Calculated properties

Within r²SCAN, Pa2O5H2 (space group No. 65) is found to have an E_form of -2.9 eV per atom. Ag2ZrAl (space group No. 99) was studied in r²SCAN, where its shear modulus of elasticity equals 33.5 GPa, its modulus of elasticity equals 91.1 GPa, its Poisson ratio equals 0.36, its calculated density equals 7.68 g cm⁻³, its bulk modulus equals 108 GPa and its elastic anisotropy (universal index) equals 4.1. Ag2AlBS4 (space group No. 82) (+0.75% (001) biaxial strain) was studied in optB88-vdW, where its E_strained − E_unstrained equals 0.543 meV/atom and its average in-plane stress (σxx + σyy)/2 (tensile > 0) equals 0.505 GPa. Holes in Zn2SnGeN4 (space group No. 82) was studied in HSE06 with spin–orbit coupling, where its Seebeck coefficient S at T = 900 K and doping concentration 1e+18 cm⁻³ equals 788 μV K⁻¹, its Seebeck coefficient S at T = 900 K and doping concentration 1e+19 cm⁻³ equals 590 μV K⁻¹, its Seebeck coefficient S at T = 900 K and doping concentration 1e+20 cm⁻³ equals 392 μV K⁻¹ and its Seebeck coefficient S at T = 900 K and doping concentration 1e+21 cm⁻³ equals 202 μV K⁻¹. HfTi3WC5 (space group No. 160) was studied in OFR2, where its E_form equals -0.9 eV per atom. Within r²SCAN, Li4SeO5 (space group No. 15) is found to have a highest polar LO phonon frequency of 830 cm-1. Within r²SCAN, Hf2MoCu (space group No. 123) is found to have a bulk elastic modulus of 142 GPa. NaCe3GeS7 (space group P63) (at 300 K) was studied in r²SCAN, where its grain-interior phonon thermal conductivity parallel to a at 100 nm grain size equals 1.1 W/m·K, its b-axis lattice thermal conductivity of a single 100 nm grain equals 1.1 W/m·K and its κL ∥ c (within one 100 nm grain) equals 1.7 W/m·K. Within HSE06, the (010) surface of C14H18Cu2N2O14 (space group P-1) (ending in half a plane of H over HO (out of HO2N), CuO (out of CuCHO), O, HO, O (out of HO) and 2 C, from the bulk band edges) is found to have an E_vac − E_CBM of 3.9 eV. Within r²SCAN+rVV10, C26H24CdF2N8O10 (space group No. 2) is found to have an average Bader charge of Cd of 1.40 e, an average Bader charge of C of 0.65 e, an average Bader charge of O of -1.27 e, an average Bader charge of N of -1.32 e, an average Bader charge of H of 0.27 e and an average Bader charge of F of -0.68 e. Within GGA-PBEsol, a neutral rhodium vacancy in ZrRhZnIn (space group No. 216) (simulation box of 32 atoms) is found to have an average DOS within approximately ±0.4 eV of the Fermi level of 0.415 states/eV per atom. Within r²SCAN, FeB-type MnB is found to have a lowest Γ-point phonon frequency excluding acoustic modes (imaginary reported as negative) of 252.2 cm-1. Within r²SCAN, BaMnGe2S6 (space group No. 15) is found to have a CBM effective mass of 0.98 m₀. A magnesium substitutional on silicon next to a boron substitutional on silicon in beta-Si3N4 was studied in HSE06 (remark: the host may rearrange around B_Si–Mg_Si(+1)), where its binding energy Eb ((B_Si-Mg_Si)^{1+} from B_Si^{0} + Mg_Si^{0} + h⁺, positive if bound) equals 1.13 eV. K2TlInCl4 (space group No. 10) was studied in r²SCAN+rVV10, where its electric field gradient Vzz at Tl equals -1.57 ×10²¹ V/m², its Tl quadrupolar asymmetry parameter ηQ equals 0.03, its electric field gradient Vzz at In equals -0.60 ×10²¹ V/m², its In quadrupolar asymmetry parameter ηQ equals 0.00, its In quadrupolar coupling magnitude equals 11.1 MHz and its position of the highest-frequency peak in the indium NQR spectrum equals 1.86 MHz. Within r²SCAN, In2AlP3 (space group I-4m2) is found to have a calculated volume deformation potential of the minimum direct band gap of -6.31 eV and a bulk modulus of 75.5 GPa. Within r²SCAN+U, Cs3K3CoF8 (space group No. 12) is found to have a me* (DOS) of 0.48 m₀, a NC (300 K) of 8.2e+18 cm^-3, a splitting between the lowest CB and the next like-spin CB of 0.63 eV, an energy separation to the opposite-spin conduction band minimum of 0.04 eV, a density-of-states mass md* for holes of 15 m₀ and a valence band effective density of states Nv at 300 K of 1.4e+21 cm^-3. CaCdSn (space group P-62m) was studied in r²SCAN, where its CIE 1976 lightness equals 82, its a* (CIELAB colour) equals 1, its CIELAB b* equals 3 and its chroma in the CIE L*a*b* colour space equals 3. Within r²SCAN+rVV10, a (11-2)-oriented surface of PtGa3(NO2)4(NO3)16 (space group No. 5) (remark: perhaps lowered by a distortion) is found to have a surface energy of 0.2 J/m^2. La3Rh2As2O4 (space group No. 139) was studied in r²SCAN, where its shear modulus of elasticity equals 42 GPa and its modulus of elasticity equals 106 GPa. Within r²SCAN, NaSi2N3 (space group Cmc21) (remark: without LO-TO splitting) is found to have a highest Γ-point phonon frequency of 1120 cm-1. Within r²SCAN+rVV10, BAsO3 (space group P-1) is found to have an electric field gradient Vzz at B of 2.74 ×10²¹ V/m², a B quadrupolar asymmetry parameter ηQ of 0.06, a B quadrupolar coupling magnitude of 2.69 MHz, a position of the highest-frequency peak in the boron NQR spectrum of 1.35 MHz, an electric field gradient Vzz at As of -28.6 ×10²¹ V/m² and an As quadrupolar asymmetry parameter ηQ of 0.11. Within BEEF-vdW, a neutral H interstitial in IrRh4Al5 (space group P4/mmm) (40-atom cell, from the pure elements) (remark: doubtful: it includes the strain energy of another functional's geometry) is found to have an E_form of 1.8 eV. Within DD-RSH-CAM, a carbon vacancy in C16H12K2O6 (space group No. 14) (crystallographic site 4e, x/a = 0.47, y/b = 0.07, z/c = 0.02) is found to have a (0/2-) level relative to the valence band maximum of 6.35 eV and a (0/2-) level's depth below the conduction band minimum of 0.25 eV. NdOs2Al2B (space group No. 123) was studied in PBEsol+SOC (remark: doubtful), where its calculated band-gap energy equals 0.0 eV. Within PET-MAD-S 1.6 (machine-learned potential), Ca4PdAu3Al4Ge4 (space group No. 160) is found to have a bulk elastic modulus of 67 GPa. Within r²SCAN, Ta5W5Au4 (space group Cmmm) is found to have an E_form of -0.1 eV per atom. Within r²SCAN, Y3RhSi3 (space group C2/m) is found to have an E_form of -1.0 eV per atom. Within r²SCAN+rVV10, 3R-MoSe2 (T/K = 300) is found to have an a-axis phonon thermal conductivity κph of 50 W/m·K, a lattice thermal conductivity κl in the b direction of 50 W/m·K and a lattice thermal conductivity along [001] of 2.5 W/m·K. Experiment gives MoSe2 (P63/mmc) a thermal conductivity of 30 W/(m K) (in the basal plane, 295 K, frequency-domain magneto-optical Kerr effect) and a thermal conductivity of 2.5 W/(m K) (along c, 295 K, time-domain thermoreflectance). Within r²SCAN, Y6ZnSe2S3 (space group No. 12) is found to have an electric field gradient Vzz at Zn of 0.47 ×10²¹ V/m², a Zn quadrupolar asymmetry parameter ηQ of 0.95, a Zn quadrupolar coupling magnitude of 1.39 MHz, a position of the highest-frequency peak in the zinc NQR spectrum of 0.370 MHz, an electric field gradient Vzz at Se of 2.01 ×10²¹ V/m² and a Se quadrupolar asymmetry parameter ηQ of 0.08. Nb2W2CN3 (space group P3m1) was studied in HSE06, where its average DOS within approximately ±0.2 eV of the Fermi level equals 0.225 states/eV per atom. Ba2ScAlSe5 (space group No. 36) (T/K = 600) was studied in r²SCAN+rVV10, where its median phonon mean free path for heat conduction equals 10 nm, its median heat-carrier speed equals 1.8 km s⁻¹ and its median lifetime of heat-carrying phonons equals 5.1 ps.